Computed values

1. tetragonal platinous sulfide (PtS): r²SCAN phonon entropy at 50 K 6.6 J/(mol K), phonon entropy at 100 K 18.6 J/(mol K), phonon entropy at 200 K 39.6 J/(mol K), phonon entropy at 298 K 55.6 J/(mol K), phonon entropy at 600 K 87.8 J/(mol K), phonon entropy at 1000 K 112.8 J/(mol K) [measured: standard entropy 55.1 J/(mol K) (cooperite, 298.15 K)]
2. AuOTi3 (space group Cmcm): r²SCAN E_hull 40 meV/atom, cohesive energy (E_coh) 5.44 eV atom⁻¹, electronic density of states at the Fermi level N(EF) 0.64 per eV per atom, Sommerfeld parameter γ from the bare DOS at EF 7.50 mJ/(mol K²), D_calc 8.41 g/cc, ΔHf (incl. SOC) -1.402 eV atom⁻¹
3. Fe5RhTa6 (space group Immm): r²SCAN E_hull 73 meV/atom, cohesive energy (E_coh) 6.48 eV atom⁻¹, electronic density of states at the Fermi level N(EF) 0.65 per eV per atom, Sommerfeld parameter γ from the bare DOS at EF 18.4 mJ/(mol K²), D_calc 13.83 g/cc, ΔHf (incl. SOC) -0.118 eV atom⁻¹
4. Ga2La5Ru3 (space group I213): r²SCAN E_hull 0.0 meV/atom, cohesive energy (E_coh) 4.95 eV atom⁻¹, electronic density of states at the Fermi level N(EF) 0.69 per eV per atom, Sommerfeld parameter γ from the bare DOS at EF 16.2 mJ/(mol K²), D_calc 7.78 g/cc
5. non-crystalline Te-Sb (34 at.% Sb, balance Te): r2SCAN+rVV10 (remark: a learned potential made the glass) phonon contribution to the entropy at 300 K 6.15 k_B per atom, zero-point energy 16.4 meV/atom
6. In2OsTi (space group F-43m): PBEsol+DMFT γel 0.836 mJ/(mol K²)
7. Ca3In2Sn (space group Cmmm): r²SCAN E_hull 64 meV/atom, cohesive energy (E_coh) 3.00 eV atom⁻¹, electronic density of states at the Fermi level N(EF) 0.26 per eV per atom, Sommerfeld parameter γ from the bare DOS at EF 3.72 mJ/(mol K²), D_calc 4.58 g/cc, ΔHf (incl. SOC) -0.620 eV atom⁻¹
8. C2CaNi (space group Amm2): GGA-PBEsol minimum optical phonon frequency ω_min at the Γ point (imaginary modes negative) 212.7 cm-1, average linear thermal expansion coefficient at 300 K 9.905 10⁻⁶/K, Gruneisen gamma at 300 K 1.287, heat capacity at constant pressure (300 K) 75.68 J/(mol K), absolute entropy at 298.15 K 73.24 J/(mol K)
9. Au5Pd4Y (space group C2/m): r²SCAN E_hull 44 meV/atom, cohesive energy (E_coh) 4.15 eV atom⁻¹, electronic density of states at the Fermi level N(EF) 0.31 per eV per atom, Sommerfeld parameter γ from the bare DOS at EF 7.3 mJ/(mol K²), D_calc 14.36 g/cc, ΔHf (incl. SOC) -0.390 eV atom⁻¹
10. Mn3NiPt12 (space group P4/mmm): r²SCAN E_hull 8 meV/atom, cohesive energy (E_coh) 5.56 eV atom⁻¹, electronic density of states at the Fermi level N(EF) 0.85 per eV per atom, Sommerfeld parameter γ from the bare DOS at EF 31.8 mJ/(mol K²), D_calc 18 g/cc, ΔHf (incl. SOC) -0.384 eV atom⁻¹
11. CoNiAu2Cu2In2 (space group Pmmm), 2 + 2 superlattice: PBEsol+DMFT (remark: not the ground state) γel 16.848 mJ/(mol K²)
12. ordered Sr0.7Ca0.3 (space group C2/m): r²SCAN E_hull 10 meV/atom, cohesive energy (E_coh) 1.88 eV atom⁻¹, electronic density of states at the Fermi level N(EF) 0.41 per eV per atom, Sommerfeld parameter γ from the bare DOS at EF 0.96 mJ/(mol K²), D_calc 2.35 g/cc
13. Mg3Pt12Si (space group P4/mmm): r²SCAN E_hull 67 meV/atom, cohesive energy (E_coh) 5.43 eV atom⁻¹, electronic density of states at the Fermi level N(EF) 0.78 per eV per atom, Sommerfeld parameter γ from the bare DOS at EF 29.4 mJ/(mol K²), D_calc 16.91 g/cc, ΔHf (incl. SOC) -0.527 eV atom⁻¹
14. Se2SiSr4 (space group C2/m): PET-MAD, harmonic, on a structure that the potential relaxed and DFT didn't upper-to-lower edge frequency ratio of the lowest phonon band gap (machine-learning potential, 1 if no gap) 1, EZP (ML potential) 22.0 meV/atom, vibrational entropy at 298 K from a machine-learning potential 290.5 J/(mol K)
15. BiGeLa2Pd2 (space group P-6m2): r²SCAN E_hull 81 meV/atom, cohesive energy (E_coh) 4.68 eV atom⁻¹, electronic density of states at the Fermi level N(EF) 0.58 per eV per atom, Sommerfeld parameter γ from the bare DOS at EF 8.16 mJ/(mol K²), D_calc 8.48 g/cc, ΔHf (incl. SOC) -0.967 eV atom⁻¹
16. Na4Li2Fe3P4O16 (space group I-42d): a learned potential, harmonic, at constant volume, without any electrons' part, on a structure that the potential relaxed and DFT didn't constant-volume heat capacity CV at 298 K (MLIP, harmonic approximation) 505 J/(mol K)
17. TaIrCo (space group P63/mmc), (10-10) surface, 3.7 Å film: PBEsol+DMFT γel 8.289 mJ/(mol K²)
18. NbPd12Al3 (space group P4/mmm): r²SCAN E_hull 21 meV/atom, cohesive energy (E_coh) 4.74 eV atom⁻¹, electronic density of states at the Fermi level N(EF) 0.46 per eV per atom, Sommerfeld parameter γ from the bare DOS at EF 17.3 mJ/(mol K²), D_calc 10.23 g/cc
19. ordered Hg0.5Cd0.5S (space group P-4m2): r2SCAN+rVV10 phonon entropy at 50 K 19.4 J/(mol K), phonon entropy at 100 K 37.0 J/(mol K), phonon entropy at 200 K 63.2 J/(mol K), phonon entropy at 298 K 81.2 J/(mol K), phonon entropy at 600 K 114.8 J/(mol K), phonon entropy at 1000 K 140.0 J/(mol K)
20. AlCTi2 MAX phase (space group P63/mmc): r2SCAN+DMFT at 600 K with a fixed double counting, paramagnetic band gap of the paramagnetic state from DMFT 0.0 eV, DMFT mass renormalization 1.11, DMFT Sommerfeld coefficient per mole of formula units 3.1 mJ/(mol K²), DMFT instantaneous local magnetic moment 1.54 Bohr magnetons, DMFT local moment m_loc on long timescales 0.07 Bohr magnetons [measured: band gap 0 eV (MAX phase, a metal, no gap), Sommerfeld coefficient 4.6 mJ/(mol K²) (MAX phase, low-temperature heat capacity)]
21. Ni2ScTi (space group P4/mmm): PBEsol+DMFT γel 11.404 mJ/(mol K²)
22. Cu6IrZn10 (space group P-31m): r²SCAN E_hull 102 meV/atom, cohesive energy (E_coh) 2.72 eV atom⁻¹, electronic density of states at the Fermi level N(EF) 0.31 per eV per atom, Sommerfeld parameter γ from the bare DOS at EF 12.2 mJ/(mol K²), D_calc 9.11 g/cc, ΔHf (incl. SOC) -0.056 eV atom⁻¹
23. La2AuTe (space group Cmcm): r2SCAN+rVV10 E_hull 61 meV/atom, cohesive energy (E_coh) 4.99 eV atom⁻¹, electronic density of states at the Fermi level N(EF) 0.76 per eV per atom, Sommerfeld parameter γ from the bare DOS at EF 7.20 mJ/(mol K²), D_calc 8.15 g/cc, ΔHf (incl. SOC) -1.305 eV atom⁻¹
24. Hf2InNb (space group P4/mmm), temperature: 300: PET-MAD, anharmonic (SCPH), at 300 K, on a structure that the potential relaxed and DFT didn't mean atomic volume at 300 K by SCPH with a machine-learned force field (MLFF) 21.04 A^3/atom, lattice vibrational entropy at T = 300 K (SCPH, ML force field) 164.0 J/(mol K)
25. SrPd9As2 (space group I41/amd): r²SCAN E_hull 53 meV/atom, cohesive energy (E_coh) 4.10 eV atom⁻¹, electronic density of states at the Fermi level N(EF) 0.45 per eV per atom, Sommerfeld parameter γ from the bare DOS at EF 12.6 mJ/(mol K²), D_calc 9.80 g/cc
26. H6OsSr2 (space group Fm-3m): r²SCAN phonon entropy at 50 K 15.3 J/(mol K), phonon entropy at 100 K 47.7 J/(mol K), phonon entropy at 200 K 97.2 J/(mol K), phonon entropy at 298 K 136.8 J/(mol K), phonon entropy at 600 K 233.1 J/(mol K), phonon entropy at 1000 K 325.8 J/(mol K)
27. bulk Ag2Ga: r²SCAN excess volume relative to the pure elements -6.49 %, ΔHf -3.12 kJ/mol, E(compound) − E(competing phases) -3.0 kJ/mol, Young's modulus 75.9 GPa, B 97 GPa, modulus of rigidity 28 GPa
28. vanadium diantimonide (VSb2) (space group I4/mcm), constrained to the FeSb2 lattice: PBEsol+DMFT γel 11.325 mJ/(mol K²)
29. Co5In11Ni2 (space group F222), double counting: fixed, bands: pbesol, kelvin: 600: PBEsol+DMFT at 600 K with a fixed double counting magnetic-ion contribution to the states at the poorer edge of the DMFT gap (0 if there is no gap or a wide band sets it) 0.00 %, electronic heat capacity coefficient by DMFT 110 mJ/(mol K²)
30. D1a Ni4W: PBEsol+DMFT γel 13.740 mJ/(mol K²)
31. PdPt (space group I41/amd): PBEsol+DMFT γel 10.678 mJ/(mol K²)
32. cubic ruthenium diselenide (RuSe2): r²SCAN average linear thermal expansion coefficient at 300 K 7.517 10⁻⁶/K, Gruneisen gamma at 300 K 1.577, heat capacity at constant pressure (300 K) 69.42 J/(mol K), absolute entropy at 298.15 K 81.33 J/(mol K) [measured: linear thermal expansion coefficient 8.87 10⁻⁶/K (powder, 298 K, X-ray diffraction), heat capacity 72.2 J/(mol K) (pyrite type, 298 K), standard entropy 80.61 J/(mol K) (powder, 298.15 K, adiabatic calorimetry)]